Compound & Space group & System & Functional & Remark & Result & observed \\
\hline
Lu2WO6 & P2/c & (001) surface & r²SCAN & - & specific surface energy 1.24 J/m^2 & - \\
C6Cl2N4S2 & P21/c & at 4 GPa & HSE06+D3 & - & volume 13.3 Å^3/atom & C6Cl2N4S2 (P21/c) at ambient pressure: volume 15.53 Å³/atom (293 K, diffraction) \\
SrCa4O5 & C2/m & at 600 K & r²SCAN & - & cubic-to-harmonic force ratio in percent at classical thermal displacements 20; percent 4-phonon contribution to τ⁻¹ of heat-carrying phonons 12; percent of lattice heat conduction due to interband phonon tunneling 15 & - \\
Rb2PtHg & P-3m1 & - & r²SCAN & - & magnetic moment per atom 0.00 μ_B/atom & - \\
Mg2GeO4 (magnesium orthogermanate) & Imma & - & r²SCAN & - & energy offset between the first and second valence bands 0.06 eV & - \\
Ba4MgAg3 & Pmm2 & - & r²SCAN & - & magnetic moment per atom 0.00 μ_B/atom & - \\
K2SrNb6Cl18 & R-3 & T = 300 K & r²SCAN & - & cubic-to-harmonic force ratio in percent at classical thermal displacements 16; percent 4-phonon contribution to τ⁻¹ of heat-carrying phonons 15; percent of lattice heat conduction due to interband phonon tunneling 21 & - \\
Fm-3m Pt(110) on Ia-3 AgSbF6(110) & - & - & r2SCAN+rVV10 with HSE06 band edges & this method failed a lab check: a barrier's change between two metals on one substrate & barrier height ΦBn 2.24 eV; barrier height ΦBp 1.10 eV & - \\
CaBiO(CO3)F & Pcca & electrons & r2SCAN + SOC & - & maximum PF/τ at 300 K 4.1 ×10¹⁰ W/(m K² s); maximum PF/τ at 600 K 11 ×10¹⁰ W/(m K² s); maximum PF/τ at 900 K 18 ×10¹⁰ W/(m K² s) & - \\
Ba2ZnS3 & Pnma & - & r2SCAN+rVV10 and r2SCAN & - & averaged LO-phonon energy ELO 33 meV & - \\
Cr2SnTeO8 & Cmmm & - & r2SCAN+U & - & average self-force constant of Cr 342 N/m; average self-force constant of Sn 442 N/m; average self-force constant of Te 707 N/m; average self-force constant of O 258 N/m & - \\
Ga2SSe2 & R3m & - & r2SCAN+D3(BJ) & - & density of electronic states g(E) within roughly 0.2 eV on either side of the Fermi level 0.158 states/eV per atom & - \\
ErBiGeO5 & Pbca & - & r²SCAN & - & Bi-site Vzz -51.3 ×10²¹ V/m²; asymmetry parameter η of the Bi EFG tensor 0.12; magnitude of e²qQ/h at the Bi site 523 MHz; highest Bi NQR frequency 87.1 MHz; Ge-site Vzz -3.64 ×10²¹ V/m²; asymmetry parameter η of the Ge EFG tensor 0.87 & - \\
BaBiO(BO3) & Pnma & - & HSE06 & - & electronic dielectric constant 3.67; refraction index 1.92; linear birefringence 0.191; optical reflectivity at photon energies below Eg 0.099; electronic polarisability 12.2 Å³ per formula unit & - \\
TbPdSb2 & P4/nmm & - & r²SCAN & - & K0 75 GPa & - \\
Tl2NpO2F4 & C2/m & - & r2SCAN shifted to the HSE06 gap & - & direct optical absorption onset E_onset at 1 μm⁻¹ 4.00 eV; calculated onset energy in excess of the band gap Eg 0.10 eV; direct optical absorption onset E_onset at 10 μm⁻¹ 5.89 eV; direct optical absorption coefficient α at λ = 589 nm 0.00 per μm; ideal solar cell efficiency η (thickness L = 0.5 μm, direct absorption) 0.0 % & - \\
PbAlRuO6 & P-31c & - & r²SCAN & - & magnetic moment per atom 0.00 μ_B/atom & - \\
CoNi2ZnN & P4/mmm & - & PBEsol & - & spin-resolved plasma frequency (majority channel) 2.6 eV; majority-spin DOS at EF 0.21 per eV per atom; electron-phonon coupling strength in the majority-spin channel 0.69; electron–phonon transport coupling constant λtr for majority-spin carriers 0.57; minority-spin plasma energy 1.9 eV; minority-spin density of states at the Fermi level 0.45 per eV per atom & - \\
Cu2MgSiTeSe3 & Cm & Se-site F (F_Se), 2a site at (0.89, 0, 0.74) & r2SCAN with HSE06 band edges & - & E(+1/-1) - E_VBM 1.08 eV; E_CBM - E(+1/-1) 0.70 eV & - \\
Al2TiO5 & Pnnm & at 5 GPa & PBEsol & - & volume 11.4 Å^3/atom & - \\
Cu2NiO3 & Pmmn & (100) surface, 7.9 Å thick layer & PBEsol & not the ground state; doubtful & magnetic moment per atom 0.05 μ_B/atom & - \\
ordered Cd0.25Zn0.75Se & I-42m & - & Stillinger-Weber (force field) & - & Hill-averaged shear modulus GH 29.51 GPa; VRH-averaged elastic modulus E 76.72 GPa; single-crystal elastic constant C11 97.83 GPa; single-crystal elastic constant C12 50.00 GPa; single-crystal elastic constant C13 46.51 GPa; single-crystal elastic constant C33 93.72 GPa & - \\
PrCl2F & P63/mmc & - & r2SCAN+rVV10 & - & E_form -3.30 eV/atom & - \\
AlSiBaOx glass (Al:Si:Ba = 72:22:6) & - & - & r2SCAN+rVV10 & a learned potential made the glass & density d 3.13 g/cm^3 & - \\